NH4AgMoS4 (space group I-4) was studied in the Bethe-Salpeter equation (on r2SCAN's bands), where its total oscillator strength of the lowest bright exciton equals 0.64 per nm³, its ΔEST equals 210.4 meV, its oscillator strength f of the lowest-energy bright exciton, maximized over light polarization equals 1.0 per nm³, its lowest singlet exciton binding energy from the Bethe–Salpeter equation equals 0.724 eV, its energy offset ΔE of the lowest optically bright exciton from the lowest singlet state equals 191 meV and its energy spacing from the lowest singlet exciton (S1) to the first nondark one equals 0.000 meV.
CeCs2I6 (space group Fm-3m) was studied in the Hubbard-I limit (on PBEsol, with multiplets scaled to measurement), where its f-ion valence in the Hubbard-I approximation equals 3 and its Hubbard-I excitation energy for fⁿ → fⁿ⁺¹ + valence-band hole equals 4.9 eV.
AgAsSe (space group Pnma) was studied in r2SCAN+rVV10, where its V/N equals 25 A^3/atom.
Within r2SCAN+rVV10, K4BaV2S8 (space group Ibam) is found to have a computed bandgap of 1.8 eV.
SnRh3 (space group Pm-3m) was studied in PBEsol with the coupling to phonons, where its electronic specific heat coefficient γ equals 16.93 mJ/(mol K²).
Within isotropic Eliashberg theory in r2SCAN, Nb4CuSi (space group P4/mcc) is found to have a Tc (isotropic Migdal–Eliashberg) of 3.9 K.
GaNH2F2 (space group Imm2) was studied in r2SCAN+rVV10, where its enthalpy of formation equals -1.6 eV/atom.
Within r2SCAN, for the best-conducting or the mean polarisation, Nb3NaS6 (space group P-31m) (wavelength: 555, thickness: 200) (remark: above a zero of ε1 at 1.41 eV that is too damped to count) is found to have a first plasmon energy Ep (best-conducting or mean polarisation) of 8.76 eV.